Formula, Space group, Case, experiment, Functional, Result
tantalum niobium nitride (TaNb2N3), "P-62m, #189", -, -, AM05, calculated bandgap 0.00 eV
GaAlPoTe4, "I-4, #82", -, -, DD-RSH-CAM with spin-orbit coupling, calculated Eg^dir − Eg (DD-RSH-CAM) 0.25 eV
intermetallic Rb4PtPd, "R-3m, #166", -, -, PBE, effective mass of electrons 0.43 mₑ
ScAuGe, P63mc, -, -, r2SCAN+rVV10, −ε1/ε2 at 1550 nm 0.00; reflectivity R(λ = 1550 nm) 50 %; polarization-dependent reflectance difference (1550 nm) 0 points
intermetallic HfNiRh6, "P4/mmm, #123", -, -, r2SCAN, mass density 12.58 g/cm3; cohesive energy (E_coh) 5.80 eV atom⁻¹; density of states at the Fermi level 1.039 per eV per atom
CrSCl, "Pmmn, #59", -, -, r2SCAN+rVV10, mass density 3.32 g/cm3; ΔE vs. competing phases 0 meV per atom; cohesive energy (E_coh) 4.01 eV atom⁻¹
intermetallic Sr3Hg3Pb2Bi, "P3m1, #156", -, -, r2SCAN, formation energy per atom -0.58 eV atom⁻¹
AuOBr, "Cmme, #67", -, -, r2SCAN+D4, exfoliation energy normalised by in-plane area 8.8 meV Å⁻²; EA of the isolated monolayer 6.17 eV
intermetallic Nb2W, "Cmme, #67", -, -, linear response in r2SCAN, EPC constant λ calculated with r2SCAN 0.97
indium tin fluoride (InSnF3), "P-3, #147", "(0001)-oriented surface, against: Si", -, band alignment in G0W0 (on r2SCAN's bands), surface IP (G0W0) 6.73 eV; surface electron affinity χ at the G_0W_0 level 2.43 eV; G0W0 electron injection barrier from Si at the most stable facet 2.19 eV; G0W0 valence band offset Ev(Si) − Ev(material) for the most stable surface 0.79 eV; lower of the G0W0 electron and hole injection barriers from silicon 0.79 eV
hcp Ca, "P63/mmc, #194", unrelaxed symmetry: Cmcm, -, PBEsol, DOS within ~0.2 eV of EF 1.243 states/eV per atom; Fermi velocity averaged over the Fermi surface 3.286 10⁵ m/s; direction-averaged ωp 3.179 eV; basal-plane Drude plasma energy ħω_p 2.846 eV; intraband plasma frequency ωp (E ∥ c) 3.757 eV; direction-averaged ρλ 22.04 10⁻¹⁶ Ω m²
hexagonal Na3Sb, -, -1% (0001) biaxial strain, -, LDA, mh* (harmonic average over directions) 0.207 mₑ; elastic strain energy 1.200 meV per atom; avg. in-plane stress (+ = tension) -0.666 GPa
L11 NiCu, -, under 4.5 GPa, -, MACE-MPA-0 (machine-learned potential), mean atomic volume 11.1 Å3/atom
cesium chloride (CsCl2), "I4/mmm, #139", -, -, "G₀W₀@r2SCAN, before the exciton", calculated G₀W₀ quasiparticle gap (excitonic effects neglected) 4.63 eV
alpha-GaF3, -, -, "volume = 11.77 Å³/atom (293 K, diffraction)", r2SCAN, mean atomic volume 11.6 Å3/atom
AgPbMgF5, Pm, -, -, r2SCAN, mass density 6.20 g/cm3; ΔE vs. competing phases 58 meV per atom; cohesive energy (E_coh) 4.11 eV atom⁻¹